Calculated properties

At the HSE level, Ca2V2O7 (P-1) shows a theoretical band gap Eg of 4.56 eV. As measured, it has a band gap of 2.67 eV (powder, UV-visible absorption edge).

At the r²SCAN level, Mg2Ag8Zn (Imm2) shows a formation energy per atom of -0.03 eV per atom.